First-principles data

| crystal | symmetry | experimental value | method | result |
|---|---|---|---|---|
| Ba3In2P4 | C2/c | - | r2SCAN+rVV10 | G-modulus 24 GPa; Young modulus 61 GPa |
| Ba2GaPt2 | C2/c | - | DFT-r2SCAN | G-modulus 23.7 GPa; Young modulus 63.1 GPa; lateral contraction ratio ν 0.33; crystal density 9.46 g/cc; K 61.2 GPa; A_U 0.24 |
| MgSi7P10 | P1 | - | DFT-r2SCAN | G-modulus 33 GPa; Young modulus 80 GPa |
| BiPtTe | P3m1 | BiPtTe (maslovite, Pa-3): density 11.81 g/cm³ | r2SCAN+rVV10 | G-modulus 19.0 GPa; Young modulus 51.3 GPa; lateral contraction ratio ν 0.35; crystal density 11.4 g/cc; K 56.2 GPa; A_U 1.4 |
| Cr2CuRh3 | P4/mmm | - | DFT-r2SCAN | G-modulus 92.5 GPa; Young modulus 240 GPa; lateral contraction ratio ν 0.30; crystal density 9.94 g/cc; K 196 GPa; A_U 1.2 |
| Ba2CrO4 | P21/c | - | r2SCAN+U | G-modulus 29.4 GPa; Young modulus 76.7 GPa; lateral contraction ratio ν 0.31; crystal density 5.44 g/cc; K 61.9 GPa; A_U 1.2 |
| Nd3O7Sb | Cmcm | - | DFT-r2SCAN | G-modulus 79.2 GPa; Young modulus 200 GPa; lateral contraction ratio ν 0.26; crystal density 7.00 g/cc; K 137 GPa; A_U 0.28 |
| ordered Ta0.25Nb0.75Mo | Pmmm | - | DFT-r2SCAN | G-modulus 78.7 GPa; Young modulus 212 GPa; lateral contraction ratio ν 0.35; crystal density 10.5 g/cc; K 231 GPa; A_U 0.71 |
| Al2Au2LaMg | P-3m1 | - | DFT-r2SCAN | G-modulus 42.2 GPa; Young modulus 109 GPa; lateral contraction ratio ν 0.30; crystal density 8.06 g/cc; K 86.7 GPa; A_U 0.22 |
| ZnSbAsO6 | P42nm | - | DFT-r2SCAN | G-modulus 105 GPa; Young modulus 268 GPa |
| Nd2O7Si2 | P21/c | Nd2O7Si2 (type A, P41): Young's modulus 153 GPa (ceramic, 300 K, nanoindentation) | DFT-r2SCAN | G-modulus 52 GPa; Young modulus 134 GPa |
| Ag8Al7IrO16 | P-3m1 | - | DFT-r2SCAN | G-modulus 58 GPa; Young modulus 155 GPa |
| CsMo2Na3O20U4 | P-1 | - | DFT-r2SCAN | G-modulus 22.6 GPa; Young modulus 57.2 GPa; lateral contraction ratio ν 0.27; crystal density 5.64 g/cc; K 32.3 GPa; A_U 2.4 |
| CuPRbS4 | I4/mcm | - | r2SCAN+rVV10 | G-modulus 7.9 GPa; Young modulus 20.6 GPa; lateral contraction ratio ν 0.31; crystal density 2.59 g/cc; K 15.0 GPa; A_U 7.3 |
| CaRh3Sc2 | P4/mmm | - | DFT-r2SCAN | G-modulus 49.8 GPa; Young modulus 130 GPa; lateral contraction ratio ν 0.31; crystal density 6.92 g/cc; K 114 GPa; A_U 0.09 |
| N4NbZr4 | I4/m | - | DFT-r2SCAN | G-modulus 139 GPa; Young modulus 349 GPa |